First-principles data

Y3PS2 (P-3m1)
functional: MS2
volume per atom: 22 A^3/atom

In1 Ir2 Zr1 (No. 139)
functional: r2SCAN meta-GGA
volume per atom: 17 A^3/atom

Ag2 Ge1 Te4 Zn1 (No. 121)
functional: r2SCAN meta-GGA
volume per atom: 31 A^3/atom

C4H8N2O2Te (No. 2)
functional: HSE06+D3
volume per atom: 11 A^3/atom

Ge1 Mg3 Te1 (No. 160)
functional: r2SCAN+rVV10
volume per atom: 26 A^3/atom

YZr2F11 (Ibam)
functional: r2SCAN meta-GGA
volume per atom: 15 A^3/atom

Ca6 N6 O1 W2 (No. 148), P = 9 GPa
functional: r2SCAN meta-GGA
volume per atom: 15 A^3/atom

Au3 Ba2 Bi1 Ga4 (No. 115)
functional: r2SCAN meta-GGA
volume per atom: 24 A^3/atom

Be1 Ga2 Hf1 (No. 123)
functional: r2SCAN meta-GGA
volume per atom: 15 A^3/atom

Bi1 Ge2 Sc1 Te5 (No. 156)
functional: rev-vdW-DF2
volume per atom: 30 A^3/atom

Ge1 N2 Sc3 (No. 194), P = 6 GPa
functional: PET-MAD-S 1.6 (machine-learned potential)
volume per atom: 13 A^3/atom

antiperovskite Ca3SnO (No. 221)
functional: r2SCAN meta-GGA
volume per atom: 22 A^3/atom
measured: volume 22.59 Å³/atom (diffraction)

Ge3 Mn1 Pd4 Sr2 (No. 115)
functional: r2SCAN meta-GGA
volume per atom: 20 A^3/atom

Ca3 Fe2 N4 (No. 44)
functional: r2SCAN meta-GGA
volume per atom: 16 A^3/atom

Ag1 Cl6 Hf1 Tl1 (No. 163)
functional: r2SCAN+rVV10
volume per atom: 29 A^3/atom

Cd2 Cu1 In1 Se4 (No. 8)
functional: r2SCAN+rVV10
volume per atom: 26 A^3/atom